{"formula": "Ta2Al", "sg": "I4/mmm", "xc": "HSEsol", "min. optical phonon freq. at Γ (imag. as negative) [cm-1]": 143.7}
{"formula": "La2InBi4", "sg": "P-4m2", "xc": "r2SCAN+rVV10", "V_zz(La) [×10²¹ V/m²]": -3.69, "EFG asymmetry parameter η at the La site": 0.66, "La quadrupolar coupling constant C_Q (absolute value) [MHz]": 18.4, "highest-frequency La NQR line [MHz]": 3.76, "V_zz(In) [×10²¹ V/m²]": -2.82, "EFG asymmetry parameter η at the In site": 0.00}
{"formula": "CaPd2Zn4", "sg": "P42/mnm", "xc": "r2SCAN meta-GGA", "V_zz(Ca) [×10²¹ V/m²]": 1.75, "EFG asymmetry parameter η at the Ca site": 0.75, "Ca quadrupolar coupling constant C_Q (absolute value) [MHz]": 1.73, "highest-frequency Ca NQR line [MHz]": 0.348, "V_zz(Pd) [×10²¹ V/m²]": 11.6, "EFG asymmetry parameter η at the Pd site": 0.18}
{"formula": "W7Ru", "sg": "C2/m", "xc": "SevenNet-0 (machine-learned potential)", "remark": "without LO-TO splitting", "highest-frequency Γ mode without LO–TO splitting [cm-1]": 166}
{"formula": "La6Fe9Al5", "sg": "I4/mcm", "xc": "r2SCAN meta-GGA", "per-atom electron population of the occupied Al(3p) states": 2.4, "DOS-weighted average of E − E_F over occupied Al 3p states [eV]": -2.30}
{"formula": "brannerite-type cadmium metavanadate", "sg": "C2/m", "case": "at 300 K", "xc": "r2SCAN meta-GGA", "median speed of the phonons responsible for heat conduction along the easiest heat-flow direction [km/s]": 2.5, "median τ_ph (heat carriers, highest-κ direction) [ps]": 1.6}
{"formula": "Ag5CuF8", "sg": "Cm", "xc": "r2SCAN+U", "first-neighbor distance r(Cu–F) [Å]": 1.91, "first-neighbor distance r(Ag–F) [Å]": 2.12}
{"formula": "Ti2VAl", "sg": "P4/mmm", "xc": "r2SCAN meta-GGA", "ε_2 at 0.5 eV excluding the intraband (Drude) term": 43, "ε_2 at 0.75 eV excluding the intraband (Drude) term": 34, "ε_2 at 1 eV excluding the intraband (Drude) term": 29, "ε_2 at 1.25 eV excluding the intraband (Drude) term": 25, "ε_2 at 1.5 eV excluding the intraband (Drude) term": 24, "ε_2 at 2 eV excluding the intraband (Drude) term": 26}
{"formula": "HgCdTe2(001) [P-4m2] [zincblende (100)] with a CdZnTe2(001) [P-4m2] [zincblende (100)] overlayer, fit 2", "xc": "r2SCAN+rVV10", "remark": "not checked against measurements", "valence band offset E_v(CdZnTe2) − E_v(HgCdTe2) [eV]": -0.10, "conduction band offset E_c(CdZnTe2) − E_c(HgCdTe2) [eV]": 0.96}
{"formula": "C4H2N2O4", "sg": "P2_1/c", "case": "at 1.5 GPa", "xc": "SevenNet-0+D3(BJ) (machine-learned potential)", "V/N [Å3/atom]": 9, "observed": "C4H2N2O4 (P21/c) at ambient pressure: volume = 10.12 Å³/atom (293 K, diffraction)"}
{"formula": "NbPdCu", "sg": "P-6m2", "xc": "r2SCAN meta-GGA", "shear modulus μ [GPa]": 60.6, "elastic modulus (E) [GPa]": 165, "transverse contraction ratio": 0.36, "mass per unit volume [g/cm3]": 9.90, "B [GPa]": 195, "Ranganathan–Ostoja-Starzewski anisotropy index": 1.1}
{"formula": "ZrTi3C2S2", "sg": "P3m1", "xc": "r2SCAN meta-GGA", "reflectance (λ = 450 nm) [%]": 34, "reflectance (λ = 550 nm) [%]": 43, "reflectance (λ = 633 nm) [%]": 49, "reflectance (λ = 650 nm) [%]": 49}
{"formula": "Ba2MgIrO6", "sg": "Fm-3m", "xc": "r2SCAN meta-GGA", "net magnetization [Bohr magnetons per atom]": 0.0}
{"formula": "monolayer WS2 on TiC(100)", "xc": "r2SCAN+rVV10", "energy per unit area to separate the interface into unrelaxed slabs [J/m2]": 0.422, "interface distance d [Å]": 3.196, "WF of the contact [eV]": 4.661, "change in vacuum level upon adsorption of the 2D material [eV]": -0.044}
{"formula": "C6H8O4", "sg": "P1", "xc": "r2SCAN+D3(BJ)", "remark": "doubtful", "electron band mass [m₀]": 2.57}
{"formula": "Nb6TlIn", "sg": "Pm-3", "case": "1 + 1 superlattice", "xc": "SevenNet-0 (machine-learned potential)", "incompressibility [GPa]": 156}
{"formula": "Zr6Zn7", "sg": "R-3m", "xc": "MACE-MPA-0 (machine-learned potential)", "E_f [eV/atom]": -0.3}
{"formula": "CaWO4", "sg": "I41/a", "case": "La on Ca's site", "xc": "HSE06 hybrid DFT", "remark": "further charges may be stable", "(+/0) donor level above the valence band [eV]": 4.95, "(+/0) donor level below the conduction band [eV]": 0.74}
{"formula": "SrLa2RhO6", "sg": "P2_1/c", "xc": "r2SCAN meta-GGA", "⟨V_Bader⟩(Sr) [Å3]": 15.3, "⟨V_Bader⟩(La) [Å3]": 18.8, "⟨V_Bader⟩(Rh) [Å3]": 10.9, "⟨V_Bader⟩(O) [Å3]": 13.5}
{"formula": "ordered Sn0.8Si0.2S0.8Se1.2", "sg": "P3m1", "xc": "optB88-vdW", "E_f [eV/atom]": -0.3}
{"formula": "c-boron nitride", "case": "defect pair of an oxygen atom occupying a nitrogen lattice site and a vacant boron site", "xc": "PBE0", "(+/0) donor level above the valence band [eV]": 1.01, "(0/−) acceptor level above the valence band [eV]": 2.59, "(−/2−) double acceptor level above the valence band [eV]": 3.27}
{"formula": "Ti6IrN4", "sg": "Cmcm", "xc": "r2SCAN meta-GGA", "Fermi-level DOS including spin-orbit effects [per eV per atom]": 0.50, "cohesive energy with SOC [eV/atom]": 6.50}
{"formula": "RhIr3", "sg": "Cmmm", "xc": "r2SCAN meta-GGA", "unscreened intraband plasma energy [eV]": 9.95, "minimum unscreened ħω_p over polarizations [eV]": 9.86, "localised surface plasmon Q factor (−ε_1/ε_2) for 633 nm light": 0.67, "total solar absorptance of an opaque surface [%]": 19, "luminous transmittance of a 10 nm thick film [%]": 9, "width of the hyperbolic frequency range [eV]": 0.00}
{"formula": "Ca2Cu4ZnSi3", "sg": "P-4m2", "xc": "r2SCAN meta-GGA", "E_f [eV/atom]": -0.4}
{"formula": "La4YIn", "sg": "P2_1/m", "xc": "r2SCAN meta-GGA", "stiffness matrix element C46 [GPa]": 4.6}
{"formula": "Si2Te", "sg": "Cmcm", "xc": "r2SCAN+rVV10", "shear modulus μ [GPa]": 22, "elastic modulus (E) [GPa]": 54}
{"formula": "Cs8HfMo6O24", "sg": "C2/m", "xc": "r2SCAN meta-GGA", "incompressibility [GPa]": 25}
{"formula": "Mg2ZnN2", "sg": "I4/mmm", "case": "(110) surface, 6.6 Å film", "xc": "rev-vdW-DF2", "remark": "doubtful: it includes the strain energy of another functional's geometry", "surface formation energy [J/m2]": 0.8}
{"formula": "BaCu2TiS4", "sg": "I222", "xc": "r2SCAN meta-GGA", "E_f [eV/atom]": -1.3}
{"formula": "Rb2GaF5", "sg": "P4/mmm", "xc": "r2SCAN meta-GGA", "E_f [eV/atom]": -3.0}
{"formula": "CaNb2O6 (calcium metaniobate)", "sg": "P-31m", "xc": "HSE06 hybrid DFT", "high-frequency relative permittivity": 4.10, "n": 2.02, "birefringence Δn": 0.382, "below-gap reflectance": 0.115, "α_e [Å³ per formula unit]": 14.5, "observed": "CaNb2O6 (fersmite, Pbcn): refractive index = 2.1 (single crystal, middle principal value)"}
{"formula": "ZrTi5C6", "sg": "P4/mmm", "xc": "r2SCAN meta-GGA", "basal-plane resistivity due to electron-phonon scattering at 300 K [μΩ-cm]": 19.23, "phonon contribution to the c-axis resistivity at 300 K [μΩ-cm]": 18.15, "electron-phonon coupling strength λ": 0.223, "electron mean free path at 300 K [nm]": 17.51}